Measurements on V2O5 (Pmmn) find a = 3.562 Å (12 K, X-ray powder diffraction, on the paper's own axes).
Q: What does PBE+D3 give for α-V2O5 in Pmmn?
A: The cell parameter a is 3.545 angstrom, the b is 11.592 angstrom and the c is 4.406 angstrom.

Task: estimate the PBEsol result for TlPbTeBr in R3m (remark: without LO-TO splitting).
Answer: maximum zone-center phonon frequency (no LO-TO splitting) 115 cm^-1

Q: What does r2SCAN+rVV10 give for C₅H₄NO₃PSn in P2₁/c?
A: The energy above hull (E_hull) is 174 meV per atom, the cohesive energy (E_coh) is 5.18 eV/atom, the ρ is 2.48 g/cm³ and the SOC-corrected formation energy is -0.628 eV/atom.

Q: What does PBEsol give for W₅TiAl₂ in P4̄m2?
A: The minimum optical phonon frequency ω_min at the Γ point (imaginary modes negative) is 105.9 cm^-1, the basal-plane resistivity due to electron-phonon scattering at 300 K is 84.54 μΩ-cm, the 300 K lattice-scattering resistivity along c is 45.60 μΩ-cm, the electron-phonon coupling parameter is 0.495 and the mean free path of electrons at 300 K is 3.690 nm.

Task: estimate the r2SCAN result for Zn₂Y₆Ga₃Si in I4mm (using the Mg₂Y₆Ga₃Si cell parameters).
Answer: minimum optical phonon frequency ω_min at the Γ point (imaginary modes negative) 66.72 cm^-1

Task: estimate the LDA result for MnCuCo₄Sn₂ in P4/mmm ((001)-plane biaxial strain: -0.75%).
Answer: DOS within ~0.4 eV of E_F 1.083 states/eV per atom, spin polarization near E_F -11.69 % and maximum local spin moment 2.792 μB

Q: What does r2SCAN + spin-orbit coupling give for electrons as charge carriers in Cs₃BP₂ in C2/c?
A: The max. power factor/τ (T = 300 K) is 10 ×10¹⁰ W/(m K² s), the max. power factor/τ (T = 600 K) is 25 ×10¹⁰ W/(m K² s) and the max. power factor/τ (T = 900 K) is 34 ×10¹⁰ W/(m K² s).

Task: estimate the rVV10 result for InGeO₃ in P3̄1m (remark: without LO-TO splitting).
Answer: maximum zone-center phonon frequency (no LO-TO splitting) 699 cm^-1

Task: estimate the r2SCAN+rVV10 and r2SCAN result for beta-silver mercury iodide.
Answer: elastic tensor component C16 0.3 GPa

Task: estimate the r2SCAN+rVV10 result for P42/mnm Bi2MgO6(110) on F-43m ZnS(110).
Answer: work of separation per unit area 1.13 J/m², minimum interfacial distance 1.61 angstrom and interfacial dipole shift 1.24 eV

Task: estimate the PET-OMat-S (machine-learned potential) result for MgCuZn₂Se₄ in I4̄2m.
Answer: V/N 23.7 A^3/atom

Task: estimate the HSE06 result for LaLi5 in F-43m.
Answer: V/N 23.3 A^3/atom

Q: What does r2SCAN give for SrPtSn3 in I4mm?
A: The average Bader charge of Sr is 1.43 e, the average Bader charge of Pt is -1.38 e and the average Bader charge of Sn is -0.02 e.

Q: What does r2SCAN+U give for FeZrSbO₆ in P312?
A: The V/N is 11.6 A^3/atom.

Q: What does r2SCAN+rVV10 give for C₁₄H₁₅FN₄O₄ in P1̄?
A: The calculated smallest direct gap is 3.27 eV.

Q: What does r2SCAN give for NaSrI₃ in R3̄?
A: The ρ is 3.80 g/cm³, the decomposition energy (negative if stable) is 13 meV per atom and the cohesive energy (E_coh) is 3.08 eV/atom.